monoclinic Y2CaTe2Se2 (space group P2/m) by r2SCAN+rVV10 → Cv (T = 50 K) 69.3 J/(mol K), Cv (T = 100 K) 129.5 J/(mol K), Cv (T = 200 K) 161.0 J/(mol K), Cv (T = 298 K) 168.0 J/(mol K), Cv (T = 600 K) 172.9 J/(mol K), Cv (T = 1000 K) 174.3 J/(mol K)
cubic SrVO3 (space group Pm-3m), +6.75% shear strain between [110] and [001] by PBEsol+DMFT → Sommerfeld constant 7.865 mJ/(mol K²); vs observed: SrVO3 (Pm-3m): Sommerfeld coefficient 8.2 mJ/(mol K²) (from about 0.5 to 20 K, by heat-pulse calorimetry, on a polycrystal)
La3Hf (space group I4/mmm) by r2SCAN meta-GGA → convex hull distance ΔE_hull 212 meV atom⁻¹, cohesive energy 4.33 eV/atom, density of states at the Fermi level 1.21 per eV per atom, unenhanced Sommerfeld coefficient γ 11.44 mJ/(mol K²), calculated density 7.78 g cm⁻³, spin-orbit-corrected formation energy per atom 0.214 eV/atom
tetragonal GaSc2CaO (space group P4/mmm) by r2SCAN meta-GGA → convex hull distance ΔE_hull 80 meV atom⁻¹, cohesive energy 4.70 eV/atom, density of states at the Fermi level 0.45 per eV per atom, unenhanced Sommerfeld coefficient γ 5.25 mJ/(mol K²), calculated density 4.02 g cm⁻³
rhombohedral TiTaP3O12 (space group R3c) by r2SCAN meta-GGA → 50 K vibrational entropy 22 J/(mol K), 100 K vibrational entropy 71 J/(mol K), 200 K vibrational entropy 180 J/(mol K), 298 K vibrational entropy 275 J/(mol K), 600 K vibrational entropy 500 J/(mol K), 1000 K vibrational entropy 695 J/(mol K)
NiCu2Zn (space group Fm-3m) by PBEsol+DMFT → Sommerfeld constant 4.936 mJ/(mol K²)
tetragonal NbHf2Te2 (space group I4/mmm), sheet, 1 monolayer by PBEsol+DMFT → Sommerfeld constant 6.095 mJ/(mol K²)
a-Hf23.6Al6.3La5.3O64.7 by r2SCAN+rVV10 (remark: a learned potential made the glass) → vibrational entropy at 300 K 2.43 k_B per atom, zero-point vibrational energy (ZPVE) 68.6 meV atom⁻¹
ZnZrF6 (space group R-3) by r2SCAN meta-GGA → 50 K vibrational entropy 19.2 J/(mol K), 100 K vibrational entropy 64.8 J/(mol K), 200 K vibrational entropy 148.0 J/(mol K), 298 K vibrational entropy 211.2 J/(mol K), 600 K vibrational entropy 338.4 J/(mol K), 1000 K vibrational entropy 437.6 J/(mol K)
tetragonal Al2CuTi (space group P4/mmm) by PBEsol+DMFT → Sommerfeld constant 4.772 mJ/(mol K²)
orthorhombic ZnPt3Sr4 (space group Pmm2) by r2SCAN meta-GGA → convex hull distance ΔE_hull 33 meV atom⁻¹, cohesive energy 3.98 eV/atom, density of states at the Fermi level 0.42 per eV per atom, unenhanced Sommerfeld coefficient γ 8.00 mJ/(mol K²), calculated density 7.55 g cm⁻³, spin-orbit-corrected formation energy per atom -0.721 eV/atom
triclinic Be3MgP2N6 (space group P1) by DFT (PBEsol) → orientationally averaged electronic relative permittivity εr,∞ 4.592, orientation-averaged linear thermal expansion coefficient αL(300 K) 4.305 ×10⁻⁶ K⁻¹, overall Grueneisen parameter (T = 300 K) 1.005, constant-pressure heat capacity at 300 K 163.0 J/(mol K), entropy at 298.15 K 100.37 J/(mol K), directionally averaged long-wavelength refractive index 2.143